Task: estimate the HSE result for Sc4Zr3O12 in No. 2.
Answer: calculated least direct gap 5.87 eV

Q: What does r²SCAN give for the (100) RbAgI2 surface in No. 119 (thickness t = 4.5 Å)?
A: The surface ionization energy is 5.6 eV.

Q: What does HSE give for In4SeS in R-3m (2 + 2 superlattice)?
A: The formation energy is -0.3 eV/atom.

Task: estimate the r²SCAN+rVV10 result for AcS in No. 225.
Answer: plasma frequency 6.17 eV, rms Fermi velocity 8.87 ×10⁵ m/s and resistivity times mean free path 12.1 ×10⁻¹⁶ Ω m²

Task: estimate the GFN1-xTB (tight binding) result for InGaAsP in No. 115 (-0.75% [001] uniaxial strain).
Answer: energy relative to the unstrained cell 0.218 meV/atom and uniaxial stress, positive in tension -0.377 GPa

Q: What does r²SCAN+U and HSE06 give for MnGaTaO6 in P42nm?
A: The largest longitudinal e is 0.42 C/m², the largest longitudinal d is 1.4 pC/N, the largest shear d is 3.2 pC/N, the size of hydrostatic d is 1.0 pC/N, the largest longitudinal g is 6.7 mV m/N and the largest thickness coupling k2 is 0.2 %.

Q: What does DD-RSH-CAM give for α-FeP4 (using the r²SCAN-relaxed structure)?
A: The calculated least direct gap is 1.82 eV.
In the lab, FeP4 (P21/c) shows a band gap of 0.32 eV (monoclinic, 300 K, thermal gap, twice the resistivity activation energy, resistivity vs temperature).

Task: estimate the r²SCAN+rVV10 result for 189Os Mössbauer spectroscopy of Rb2OsO3 in No. 176.
Answer: isomer shift against a source of ¹⁸⁹Ir (Os) -2.65 mm/s

Task: estimate the r²SCAN+rVV10 result for the (001) surface of MgFeGe in P4/nmm.
Answer: work function 3.9 eV

Q: What does r²SCAN+rVV10 give for WPN3 in No. 187?
A: The shear modulus is 235 GPa and the Young's modulus is 578 GPa.

Q: What does r²SCAN give for Mn5FeGe3 in No. 193?
A: The volume is 14 Å³/atom.

Q: What does r²SCAN give for Ba3MoO6 in No. 14?
A: The highest polar longitudinal frequency is 668 cm-1.

Task: estimate the r²SCAN+SOC result for SrSn2Se3 in No. 71.
Answer: valence spin splitting 0.00 meV, valence spin splitting coefficient α 0.00 eV Å, conduction spin splitting 0.00 meV and conduction spin splitting coefficient α 0.00 eV Å

Q: What does r²SCAN+rVV10 give for CaB2O4(001)/TiNiSn(110)?
A: The work of separation is 0.786 J/m², the shortest distance across is 1.95 Å and the interface dipole is -1.55 eV.

Q: What does GGA-PBEsol give for MnTiSb2 in No. 164 (up-up-down magnetic order)?
A: The density of states within about 0.4 eV of the Fermi level is 0.896 states/eV per atom, the spin polarisation near the Fermi level is -2.89 %, the largest spin moment on one atom is 2.910 μB and the energy relative to the parallel start is 80.14 meV per Mn atom.

Q: What does GGA-PBEsol give for La4PdNi in No. 124?
A: The lattice constant a is 7.064 Å and the lattice constant c is 6.374 Å.

Q: What does r²SCAN+rVV10 give for C20H14ClFeNO2 in No. 2?
A: The nearest neighbours (H–C) is 1.08 Å, the nearest neighbours (C–O) is 1.21 Å, the nearest neighbours (C–C) is 1.35 Å, the nearest neighbours (N–C) is 1.40 Å, the nearest neighbours (C–Cl) is 1.74 Å and the nearest neighbours (Fe–C) is 2.02 Å.

Task: estimate the a hybrid's calculation of manganese's light (HSE06 ΔSCF on r²SCAN+U's structure, scaled to measurement) result for CaSiTeO6 in P312.
Answer: energy of Mn²⁺'s emission 2.479 eV

Q: What does HSE give for a B_Sn center in half-Heusler HfNiSn in No. 216?
A: The transition level above valence band (0/-1) is 0.03 eV and the transition level below conduction band (0/-1) is 0.43 eV.

Task: estimate the r²SCAN+rVV10 result for monoclinic MnSb2S4 in No. 12 (T = 300 K).
Answer: frequency below which heat is carried in 100 nm grains (50%) 44 cm-1 and frequency below which heat is carried in 100 nm grains (90%) 147 cm-1

Q: What does r²SCAN give for CaIr2In3 in No. 63?
A: The mean Bader basin volume (Ca) is 14.5 Å³, the mean Bader basin volume (Ir) is 24.4 Å³ and the mean Bader basin volume (In) is 21.2 Å³.

Q: What does MACE-MPA-0 (machine-learned potential) give for Fe3MgSn2 in No. 191?
A: The bulk modulus is 91 GPa.

Task: estimate the PET-OMAD-S (machine-learned potential) result for HfIr2In in No. 225.
Answer: lowest optical phonon at the zone centre (negative if imaginary) 109.4 cm⁻¹

Q: What does r²SCAN give for Ag12NiIn3 in No. 123 (+1.2% [001] uniaxial strain)?
A: The mean transverse strain is -0.511 %.

Q: What does HSE give for Li5AgSe3 in No. 15?
A: The calculated least direct gap is 2.82 eV and the calculated band gap with spin-orbit coupling is 2.75 eV.

Task: estimate the WC result for Co2Pt in No. 164.
Answer: density of states within about 0.2 eV of the Fermi level 0.848 states/eV per atom, mean Fermi velocity 4.018 10⁵ m/s, spin polarisation near the Fermi level -58.33 %, largest spin moment on one atom 1.791 μB and orbital moment of the most magnetic element 0.101 μB

Q: What does r²SCAN+rVV10+SOC give for Pb5H10N2Te2 in No. 15 (P = 6 GPa)?
A: The hole mass (harmonic mean over directions) is 0.690 m_e.

Q: What does r²SCAN+D3(BJ) give for Sr3GeO in No. 221 (fixed Ca3GeO cell)?
A: The density of states within about 0.2 eV of the Fermi level is 0.027 states/eV per atom.

Q: What does r²SCAN give for Cr2TiS4 in No. 12?
A: The nearest neighbours (Cr–S) is 2.37 Å and the nearest neighbours (Ti–S) is 2.47 Å.

Task: estimate the HSE result for the (100) K2CdGeSe4 surface in No. 82 (thickness t = 11.3 Å).
Answer: surface ionization energy 5.9 eV

Q: What does r²SCAN+rVV10 give for ordered ZnSe0.8S0.2 in No. 44?
A: The bulk modulus is 70 GPa.

Q: What does r²SCAN shifted to the HSE06 gap give for Cu2InAlS4 in No. 82?
A: The refractive index at 589 nm (across c) is 2.80 and the refractive index at 589 nm (along c) is 2.79.